Crystal; Space group; Case; experiment; Theory; Remark; Result
Li3(N2H4)(BH4)3; P21; -; -; r²SCAN; "has imaginary modes; without LO-TO splitting"; top zone-centre optical mode 3491 cm-1
CuZr on a-ZrO2; -; -; -; r2SCAN with HSE06 band edges; "a learned potential made the glass; doubtful"; barrier height Φ_Bp 4.10 eV
hexagonal ZrCoGa; #189; -; -; r²SCAN; -; "Zr 4d PDOS per atom integrated over occupied states 3.1; Zr 4d-band center vs. E_F (occupied states) -1.98 eV; Co 3d PDOS per atom integrated over occupied states 7.7; Co 3d-band center vs. E_F (occupied states) -2.06 eV; Ga 4s PDOS per atom integrated over occupied states 1.2; Ga 4s-band center vs. E_F (occupied states) -6.78 eV"
triclinic Au2SnF8(01-1) slab; #2; outermost layer F, subsurface F and F, from the bulk band edges; -; HSE; -; E_vac − E_CBM 6.87 eV
HfZrC; C2/m; (100) surface; -; r²SCAN; -; E_vac − E_F 4.50 eV
NaSr2InCl6; R3; -; -; r2SCAN+rVV10; -; "density of states effective mass for electrons 1.1 m₀; effective density of states at the conduction band edge at 300 K 3e+19 cm⁻³; spacing of the two lowest CBs 1.15 eV; valence-band hole effective mass 5.8 m₀; m_dh* 9.2 m₀; N_v at 300 K 7e+20 cm⁻³"
tetragonal Na2ZnGe2Se6; #140; -; volume 25.62 Å³/atom (293 K, diffraction); rVV10; -; volume 26.7 Å3/atom
rhombohedral Cd6Cu; #148; using the Ag6Cu cell parameters; -; HSE; -; calculated band-gap energy 0.00 eV
hexagonal MoCuP2; #194; -; -; r²SCAN; -; "reflectance dip wavelength 630 nm; reflectance at the dip 45 %"
orthorhombic Cs2PaSe3; #63; -; -; r2SCAN+rVV10; -; "N_v at 300 K 1.1e+21 cm⁻³; splitting between the top valence band and the next same-spin band 0.00 eV; splitting between the highest spin-up and highest spin-down valence states 1.61 eV"
tetragonal Ag5BiF8; #82; -; -; r²SCAN; -; "F 2p PDOS per atom integrated over occupied states 5.7; F 2p-band center vs. VBM (occupied states) -3.81 eV"
trigonal Zn3In2S6; #156; hole-type charge carriers; -; r2SCAN with spin–orbit coupling; The undoped crystal's own electrons and holes change the coefficient by 10 μV/K or more up to 10¹⁹ per cm³ at 600 K and up to 10¹⁹ at 900 K, and the second set's often at heavier doping and lower temperature too. Those values, of which some even have their sign reversed, hang on the gap, and on giving electrons and holes the same relaxation time. r2SCAN usually makes a gap too narrow. HSE06 gives these bands a gap of 0.74 eV; "S at carrier concentration 1e+18 cm⁻³ and T = 900 K -84 uV/K; S at carrier concentration 1e+19 cm⁻³ and T = 900 K 83 uV/K; S at carrier concentration 1e+20 cm⁻³ and T = 900 K 227 uV/K; S at carrier concentration 1e+21 cm⁻³ and T = 900 K 53 uV/K"